Calculations on monoclinic TlCr₂SnO₈ (#12) with r²SCAN+U yield a formation energy per atom of -1.65 eV per atom. Calculations on monoclinic La₃YSc₄O₁₂ (#6) with HSE06 yield a formation energy per atom of -3.67 eV per atom. With r²SCAN+rVV10, we obtain for Ra5SnI5 (C2/m) a formation energy per atom of -1.53 eV per atom. Calculations on tetragonal HfTiZr₄Si₄ (#83) with HSE06 yield a formation energy per atom of -0.94 eV per atom. With r²SCAN+rVV10, we obtain for rhombohedral BaSbO₃ (#148) a formation energy per atom of -2.28 eV per atom. Calculations on CdZn3Te4 (I-42m) with HSE06 yield a formation energy per atom of -0.60 eV per atom. Calculations on tetragonal Na₂CaO₂ (#122) with r2SCAN yield a formation energy per atom of -1.96 eV per atom. Calculations on Mg2Bi2S4BrCl (Cm) with r2SCAN yield a formation energy per atom of -1.18 eV per atom. Experiment gives RhGa3 (P42/mnm) a formation enthalpy of -179.6 kJ/mol, or -0.4654 eV/atom (powder, high-temperature direct synthesis calorimetry). Calculations on tetragonal RhGa₃ (#136) with r²SCAN+D3 yield a formation energy per atom of -0.43 eV per atom. With r2SCAN, we obtain for full-Heusler Sr₂AuBi a formation energy per atom of -0.99 eV per atom. With r²SCAN+rVV10, we obtain for orthorhombic Cs₂CrS₃ (#64) a formation energy per atom of -1.17 eV per atom. Calculations on TiNiSb (P4/nmm) with LDA (remark: doubtful: it includes the strain energy of another functional's geometry) yield a formation energy per atom of -0.47 eV per atom.